DFT results

Within r²SCAN, La2Ir2Al [C2/c] is found to have a 5d orbital population per La atom (occupied states) of 2.1, an occupied La 5d band center relative to the Fermi level of -2.65 eV, a 4f orbital population per La atom (occupied states) of 0.2, an occupied La 4f band center relative to the Fermi level of -2.05 eV, a 5d orbital population per Ir atom (occupied states) of 8.1 and an occupied Ir 5d band center relative to the Fermi level of -2.63 eV.

CoSn3(PO4)4 [Pm] was studied in r²SCAN+U, where its magnitude of the Co spin magnetic moment with spin-orbit coupling equals 2.62 μB.

TaV₂Pt [No. 131] was studied in r²SCAN, where its free-carrier plasma energy without interband screening equals 2.54 eV, its unscreened plasma energy (minimum over polarisation directions) equals 2.13 eV, its lowest plasmon energy equals 15.32 eV, its localised surface plasmon Q factor (−ε_1/ε_2) for 633 nm light equals 0.11, its fraction of incident sunlight absorbed by an opaque specimen equals 36 % and its T_vis of a 10 nm film equals 13 %.

Within r²SCAN, TiNiSi-type MnCoGe is found to have a calculated VBM–CBM gap of 0.00 eV.

Within G0W0 from PBEsol, Mn3FeRh6 [Cm] (start: PBEsol) is found to have an electron lifetime at 2 eV (G0W0 on PBEsol) of 2.9 fs, an electron inelastic mean free path at 2 eV (G0W0 on top of PBEsol) of 0.6 nm, a G0W0/PBEsol hot-hole lifetime at 2 eV of 2.8 fs, a hole λ_inel (2 eV, G₀W₀ on PBEsol) of 0.5 nm, an electron inelastic mean free path at 5 eV (G0W0 on top of PBEsol) of 1.2 nm and a λ_maj/λ_min for 2 eV electrons (G0W0/PBEsol) of 2.8.

Ba₂Mg₁₇ (112̄0) [No. 166] (outermost layer half a plane of Mg, subsurface Mg) was studied in r²SCAN, where its electron work function equals 3.63 eV.

UCo₅ [No. 166] was studied in r²SCAN, where its V/N equals 13.1 Å3/atom. In experiments on UCo5 (R-3m), the volume is 13.32 Å³/atom (diffraction).

Free carriers (electrons) in tetragonal Ruddlesden-Popper Sr₃Hf₂O₇ was studied in r²SCAN + SOC, where its (PF/τ)_max (300 K) equals 5.5 ×10¹⁰ W/(m K² s), its (PF/τ)_max (600 K) equals 12 ×10¹⁰ W/(m K² s) and its (PF/τ)_max (900 K) equals 25 ×10¹⁰ W/(m K² s).

InAlAsSb [No. 25] was studied in r²SCAN, where its lowest zone-center optical phonon frequency (negative if imaginary) equals 37.03 cm-1.

V₃Rh₂Ir [No. 65] was studied in r²SCAN, where its largest magnetic moment from the spin density integrated over an atomic sphere equals 1.06 μB.

Zr₃TiS₈ [No. 166] was studied in r²SCANh, where its calculated VBM–CBM gap equals 1.29 eV.

Within PET-OMat-S (machine-learned potential), Pt₄AlGa₃Ge₄ [No. 215] is found to have a bulk modulus K of 113 GPa.

Gd₂Mn₂Si₅Ge [No. 38] was studied in PBEsol, where its crystallographic density D_x equals 6.502 g/cc, its avg. NN distance r_NN equals 2.376 Å, its lattice parameter along the a axis equals 5.757 Å, its b lattice parameter equals 5.755 Å, its c equals 9.827 Å and its mean distance d_avg of the 5 nearest atoms from the Mn site equals 2.239 Å.

amorphous Y-doped HfO₂ (6 cation % Y) was studied in r²SCAN+rVV10 (remark: a learned potential made the glass), where its dens. equals 9.233 g/cc, its tensile modulus equals 140.890 GPa, its mean cationic coordination number ⟨CN⟩ equals 6.426, its bond length (mean) equals 2.115 Å and its energy of formation from the elements equals -3.736 eV atom⁻¹.

RhPtZnAl [No. 99] was studied in r²SCAN (remark: elastically unstable), where its crystallographic density D_x equals 11.8 g/cc.

Within r²SCAN with HSE06 band edges, a fluorine-on-oxygen substitution in MgTa₂O₆ [No. 60] (8d site (0.08, 0.12, 0.59)) is found to have a 0–0 transition energy for hole capture starting from charge state 0 of 4.35 eV, a Franck-Condon shift d_FC for capture of a hole by a center of charge 0 of 1.09 eV, a mean phonon energy ħω for hole capture at q = 0 of 74 meV, a Huang–Rhys factor S (lower bound, hole capture, q = 0) of 14.7, a classical NMP hole-capture barrier (initial charge state 0) of 2.42 eV and an emission peak energy for radiative hole capture in charge state 0 of 3.25 eV.